Simulation summary

We ran r2SCAN+U on LaO<sub>7</sub>Sr<sub>2</sub>Ti<sub>2</sub> (Cm) and found that its formation enthalpy is -3.45 eV/atom.
When Mo<sub>9</sub>Ta<sub>2</sub> (C2/m) is calculated with DFT (r2SCAN), the formation enthalpy is -0.10 eV/atom.
We ran DFT (r2SCAN) on Ni<sub>4</sub>Sc<sub>3</sub>Y (R-3m) and found that its formation enthalpy is -0.41 eV/atom.
When C<sub>8</sub>H<sub>6</sub>F<sub>3</sub>IO<sub>6</sub>S (P-1) is calculated with r2SCAN+rVV10, the formation enthalpy is -0.69 eV/atom.
We ran DFT (r2SCAN) on Al<sub>5</sub>GaN<sub>5</sub>Sb (P3m1) and found that its formation enthalpy is -1.11 eV/atom.
When Cu2Ag3 (P4/nmm) is calculated with DFT (r2SCAN), the formation enthalpy is 0.04 eV/atom.
When IrSnTm (P-62m) is calculated with DFT (r2SCAN), the formation enthalpy is -0.94 eV/atom.
We ran DFT-LDA on Al<sub>8</sub>As<sub>5</sub>PSb<sub>2</sub> (R3m) (remark: doubtful: it includes the strain energy of another functional's geometry) and found that its formation enthalpy is -0.40 eV/atom.
When La2IrAgC (P4/mmm) is calculated with DFT (r2SCAN), the formation enthalpy is -0.52 eV/atom.
We ran DFT (r2SCAN) on BiLa<sub>3</sub>O<sub>7</sub> (Cmcm) and found that its formation enthalpy is -2.93 eV/atom.
We ran r2SCAN+rVV10 on In16BiAs15 (I-43m) and found that its formation enthalpy is -0.33 eV/atom.
When MoN<sub>5</sub>NbTi<sub>2</sub>Zr (R3m) is calculated with DFT (r2SCAN), the formation enthalpy is -1.40 eV/atom.
When α-AlLiO<sub>6</sub>Si<sub>2</sub> is calculated with r2SCAN0, the formation enthalpy is -3.10 eV/atom. In the lab, AlLiO6Si2 (C2/c) shows a formation enthalpy of -3054 kJ/mol (298.15 K, critical compilation of experimental data).
When AlN<sub>2</sub>SiTi<sub>4</sub> (P-6m2) is calculated with PET-MAD-S 1.6 (machine-learned potential), the formation enthalpy is -1.32 eV/atom.
When HfV2O6 (Pbcn) is calculated with HSEsol, the formation enthalpy is -3.00 eV/atom.
We ran DFT (r2SCAN) on Ca<sub>2</sub>GeLuN (P4/mmm) and found that its formation enthalpy is -1.08 eV/atom.
We ran r2SCAN+U on CrLi<sub>2</sub>O<sub>8</sub>Tc<sub>3</sub> (R3m) and found that its formation enthalpy is -1.99 eV/atom.
We ran hybrid DFT (HSE06) on Cd<sub>3</sub>In<sub>3</sub>P<sub>3</sub>S<sub>2</sub>Se (Cm) and found that its formation enthalpy is -0.54 eV/atom.
When Ca<sub>3</sub>Pd<sub>4</sub>Sn<sub>4</sub> (Immm) is calculated with DFT (r2SCAN), the formation enthalpy is -0.71 eV/atom.
When CN<sub>2</sub>Nb<sub>3</sub> (Ima2) is calculated with DFT (PBEsol), the formation enthalpy is -0.97 eV/atom.
When Ba2WO5 (Pnma) is calculated with DFT (r2SCAN), the formation enthalpy is -2.95 eV/atom.
When Br<sub>5</sub>ClCs<sub>2</sub>Ge (I4mm) is calculated with DFT (PBEsol), the formation enthalpy is -1.33 eV/atom.
We ran DFT (r2SCAN) on Ag<sub>2</sub>Au<sub>3</sub>C<sub>3</sub>Ti<sub>4</sub> (P6<sub>3</sub>/mmc) and found that its formation enthalpy is -0.62 eV/atom.
When C18H10Te2 (P21/c) is calculated with HSE06+D3(BJ), the formation enthalpy is 0.11 eV/atom.